DFT results

ordered Ta1.5Nb0.5Rh2In (space group Amm2, orthorhombic), under biaxial strain of +1.6% in the (010) plane, other dimensions fixed by PET-OMAD-S (machine-learned potential) → lowest optical-branch frequency at the BZ center (negative for an imaginary mode) 77.87 cm⁻¹
ordered MgSn0.5Si0.5P2 (space group I-4, tetragonal) by DFT (r2SCAN) → low-frequency dielectric constant 10
Rb2O2H2SeCl4 (space group Cmc21) by DFT (r2SCAN) (remark: without LO-TO splitting) → top zone-centre optical mode 3804 cm⁻¹
Zn3MgS4 (space group I-42m, tetragonal) by DFT (r2SCAN) → frequency of the most intense IR-active phonon 276 cm⁻¹, IR intensity of the most intense mode 1076 km/mol, ΣI_IR 2405 km/mol, highest LO frequency of the IR-active modes 395 cm⁻¹
HI2 (space group C2/m, monoclinic) by r²SCAN+rVV10 → interband ε2 at 0.5 eV 54, interband ε2 at 0.75 eV 7.8, interband ε2 at 1 eV 2.4, interband ε2 at 1.25 eV 1.2, interband ε2 at 1.5 eV 1.0, interband ε2 at 2 eV 0.82
rhombohedral Sb2Te3, Cr_i by hybrid DFT (HSE06) (remark: further charges may be stable) → PL FWHM (300 K, electron capture, initial charge +2) 0.16 eV
Ni3CrS6 (space group R-3, rhombohedral), using the CrMn3S6 cell parameters by hybrid DFT (HSE06) → net magnetic moment μ 0.0 μB/atom
AlAs (110) [F-43m] with a La2O3 (0001) [P-3m1] overlayer, coincidence cell 3 by r²SCAN+rVV10 → separation work 1.55 J/m², shortest distance across the interface 1.75 Å, interfacial dipole energy -2.11 eV
Sn2Rh3Zr2 (space group R3m, rhombohedral), 119Sn Mössbauer spectrum by DFT (r2SCAN) → average isomer shift relative to CaSnO3 or SnO2 1.45 mm/s
Ge2SiC (space group R-3m, rhombohedral), under an applied pressure of 2 GPa by r²SCAN+rVV10 → volume 17 A^3/atom
PtP2O2 (space group R-3m, rhombohedral), under an applied pressure of 3 GPa by r²SCAN+rVV10 (remark: doubtful) → mean first-shell distance at the P site 2.145 Å
MnS2O8 (space group R3, rhombohedral) by r²SCAN+U shifted to the HSE06 gap → refractive index extrapolated to infinite wavelength 2.24, electronic dielectric constant 5.00, 589 nm refractive index 2.62, Δn (long-wavelength limit) 0.005, birefringence at a wavelength of 589 nm 0.039, energy at which direct absorption first reaches 1 per micrometre 1.86 eV
Sr2Bi2S5 (space group P-3m1) by hybrid DFT (HSE06) → calculated direct band gap 1.79 eV, calculated fundamental gap including spin–orbit effects 1.17 eV
In0.375Al0.625As0.1875P0.8125/Al0.5In0.5P, strained to GaAs (001) by HSE06 + spin-orbit coupling → conduction band lineup (Al0.5In0.5P measured from In0.375Al0.625As0.1875P0.8125) 0.030 eV, valence band lineup (In0.375Al0.625As0.1875P0.8125 measured from Al0.5In0.5P) 0.085 eV, calculated bandgap of In0.375Al0.625As0.1875P0.8125 2.085 eV, calculated bandgap of Al0.5In0.5P 2.199 eV
Ru3PrB2 (space group P6/mmm, hexagonal) by DFT (r2SCAN) → formation energy from the elements -0.4 eV atom⁻¹
MoTe2 (space group P-6m2, hexagonal) by r²SCAN+rVV10 → volume 26 A^3/atom [lab value: MoTe2 (P63/mmc): volume 24.96 Å³/atom (diffraction)]
IrRu2Zr3 (space group P4/mmm, tetragonal) by DFT (r2SCAN) → N(EF) including spin-orbit coupling 0.44 per eV per atom, binding energy per atom relative to free atoms (SOC included) 6.66 eV atom⁻¹
VNbSr2O6 (space group C2/m, monoclinic) by r²SCAN+U → effective mass of holes in the c direction 2.4 m_0, hole effective mass along the a axis 6.2 m_0, hole mass along the b-axis 9.1 m_0
ordered TiWS2.5Se1.5 (space group Cm, monoclinic) by rev-vdW-DF2 → volume 19 A^3/atom
wurtzite GaN (space group P63mc), Ca on Ga's site next to a vacancy of Ga by DFT (r2SCAN) (remark: Ca_Ga–v_Ga can rearrange into a lower defect) → metastable (3-/2-) defect level above the top of the valence band 1.61 eV
Ni3GeSe4 (space group I-42m, tetragonal) by HSE12s (remark: doubtful: the cells may be in different spin or electronic states, so their differences needn't come from the stated change) → density of states within about 0.4 eV of the Fermi energy 0.575 states/eV per atom
K3O4F (space group I4/mmm, tetragonal) by SevenNet-0 (machine-learned potential) → lowest optical-branch frequency at the BZ center (negative for an imaginary mode) 27.56 cm⁻¹
ScAl3 on SiGe(110) by r²SCAN with HSE06 band edges (remark: this method failed its lab check) → φBn 0.43 eV, φBp 0.60 eV
YAg5Zn2 (space group Immm) by DFT (r2SCAN) → colour parameter L* 88, CIELAB red-green coordinate a* -1, yellowness (b*) 12, chroma in the CIE L*a*b* colour space 12